ScIr2NiB (P4/mmm) by GGA-PBEsol => average volume per atom 13.0 Å^3/atom
orthorhombic Cs3TaS2Se2 (Fmm2, #42) by MACE-MPA-0 (machine-learned potential) => average volume per atom 39.8 Å^3/atom
rhombohedral beryllium cadmium zinc sulfide BeCdZn2S4 (R3m, #160), (0001) plane strained biaxially by +1.5% by MACE-MPA-0 (machine-learned potential) => average volume per atom 20.6 Å^3/atom
tetragonal intermetallic La2YAu2 (P4/mbm, #127) by r2SCAN meta-GGA => average volume per atom 28.2 Å^3/atom
tetragonal intermetallic La5Y3 (P4/mmm, #123) by r2SCAN meta-GGA => average volume per atom 36.5 Å^3/atom
Mg8InSn4 (Pm-3m) by r2SCAN meta-GGA => average volume per atom 25.3 Å^3/atom
trigonal calcium tungsten fluoride CaWF6 (P312, #149) by GGA-PBEsol => average volume per atom 15.3 Å^3/atom
monoclinic tungsten gallium phosphide WGaP (C2, #5) by r2SCAN meta-GGA => average volume per atom 14.4 Å^3/atom
trigonal MgCu5S5Se (P3m1, #156), (0001) plane strained biaxially by -1.5% by MACE-MPA-0 (machine-learned potential) => average volume per atom 19.0 Å^3/atom
monoclinic PbN3Cl (P2_1/m, #11), ε_[001] = +0.8%, uniaxial by SevenNet-l3i5 (machine-learned potential) (remark: doubtful: it relaxed to a cell whose proportions differ from the given one's by over 8%) => average volume per atom 18.5 Å^3/atom
Hf3N2 (C2/m) by HSE06+D3(BJ) => average volume per atom 13.5 Å^3/atom
AuTeI (P21/c) by r2SCAN-L => average volume per atom 35.3 Å^3/atom; vs measured: volume = 32.36 Å³/atom (diffraction)
hexagonal intermetallic FeCo3Ni3 (P6_3/m, #176), (0001) plane strained biaxially by -1.2% by MACE-MPA-0 (machine-learned potential) => average volume per atom 10.9 Å^3/atom
triclinic CaAs2P (P-1, #2) by r2SCAN meta-GGA => average volume per atom 22.4 Å^3/atom
kotulskite (PdTe) (P6_3/mmc, #194) by r2SCAN+rVV10 => average volume per atom 21.4 Å^3/atom; vs measured: volume = 21.17 Å³/atom (diffraction)
cubic intermetallic La4Pd12Cu (Im-3m, #229) by r2SCAN meta-GGA => average volume per atom 18.5 Å^3/atom
YPd6Sn4 (P-6m2) by r2SCAN meta-GGA => average volume per atom 19.1 Å^3/atom
monoclinic Cu2SiTe3 (Cm, #8) by GGA-PBEsol => average volume per atom 25.6 Å^3/atom
TiNb2Mo3 (Cmmm), -0.75% biaxial strain in the (010) plane by BEEF-vdW => average volume per atom 16.5 Å^3/atom
rhombohedral intermetallic LaMg2Ag2In2 (R-3m, #166) by r2SCAN meta-GGA => average volume per atom 23.5 Å^3/atom
hcp V (P6_3/mmc, #194) by SCAN => average volume per atom 13.5 Å^3/atom; vs measured: V (Im-3m): volume = 13.83 Å³/atom (298 K, diffraction)
Mo2Fe3Ni (P63/mmc) by r2SCAN meta-GGA => average volume per atom 12.6 Å^3/atom
monoclinic intermetallic Au6In2Ag (C2/m, #12) by r2SCAN meta-GGA => average volume per atom 18.5 Å^3/atom
D8m Mo5Si3 by HSE06+D3 => average volume per atom 13.5 Å^3/atom; vs measured: volume = 14.17 Å³/atom (diffraction)
trigonal ordered Rb0.5K2.5P (P3m1, #156), (0001) plane strained biaxially by +0.75% by Hartree-Fock => average volume per atom 40.2 Å^3/atom
triclinic Ho2CuGe4O12 (P-1, #2) by r2SCAN meta-GGA => average volume per atom 13.1 Å^3/atom; vs measured: volume = 13.06 Å³/atom (diffraction)
monoclinic cesium scandium aluminum telluride Cs2ScAlTe4 (C2, #5) by r2SCAN meta-GGA => average volume per atom 43.8 Å^3/atom
rhombohedral intermetallic Ir2Cu2Ni (R-3m, #166) by HSE06 hybrid DFT => average volume per atom 13.0 Å^3/atom
hexagonal vanadium cobalt boride VCoB4 (P6/mmm, #191) by r2SCAN meta-GGA => average volume per atom 7.5 Å^3/atom
hexagonal La2O3, ε_[1-100] = -0.75%, uniaxial by PET-MAD-S 1.6+D3(BJ) (machine-learned potential) => average volume per atom 16.1 Å^3/atom; vs measured: unstrained La2O3 (Ia-3): volume = 18.62 Å³/atom (diffraction)
Be2HgZnS4 (Cm) by MACE-MPA-0 (machine-learned potential) => average volume per atom 18.7 Å^3/atom
tetragonal intermetallic La2NiAg (P4/mmm, #123) by SevenNet-0 (machine-learned potential) => average volume per atom 24.6 Å^3/atom